Laboratory data

## BaTbO3 (R-3c, hexagonal axes, 30 atoms per cell, diffraction)
Measured results
volume of the unit cell: 471.1 Å³

## Pr3IrO7 (orthorhombic defect-fluorite, Cmcm, 44 atoms per cell, 300 K, Cmcm setting, powder XRD)
Measured results
volume of the unit cell: 612.9 Å³

## Co (α, hP2, P63/mmc, 2 atoms per cell, 298 K)
Measured results
volume of the unit cell: 22.15 Å³

## UAgP2H2CO8 (Pbca, Z = 8, 193 K, diffraction)
Measured results
volume of the unit cell: 1514 Å³

## K3BiS3 (P213, 28 atoms per cell, 298 K, diffraction)
Measured results
volume of the unit cell: 843.7 Å³

## TbAs (Fm-3m, 8 atoms per cell, powder)
Measured results
volume of the unit cell: 197.1 Å³

## Sr2LuRuO6 (P21/c, Z = 2, diffraction)
Measured results
volume of the unit cell: 267.1 Å³

## DyFe6Sn6 (Cmmm, Z = 10, diffraction)
Measured results
volume of the unit cell: 2216 Å³

## KI (Fm-3m, 8 atoms per cell, diffraction)
Measured results
volume of the unit cell: 350.3 Å³

## SrSi2 (P4332, Z = 4, polycrystal, powder X-ray diffraction)
Measured results
volume of the unit cell: 279 Å³

## NH4ClO3 (KBrO3 type, R3m, hexagonal axes, 27 atoms per cell)
Measured results
volume of the unit cell: 261.8 Å³

## Hg3Se2Cl2 (I213, Z = 4, diffraction)
Measured results
volume of the unit cell: 743.7 Å³

## RbCoF3 (perovskite, Pm-3m, Z = 1)
Measured results
volume of the unit cell: 69.73 Å³

## EuH9C5N2O8 (C2, 50 atoms per cell, 293 K, diffraction)
Measured results
volume of the unit cell: 513.4 Å³

## YbH2 (Fm-3m, 12 atoms per cell, diffraction)
Measured results
volume of the unit cell: 145.5 Å³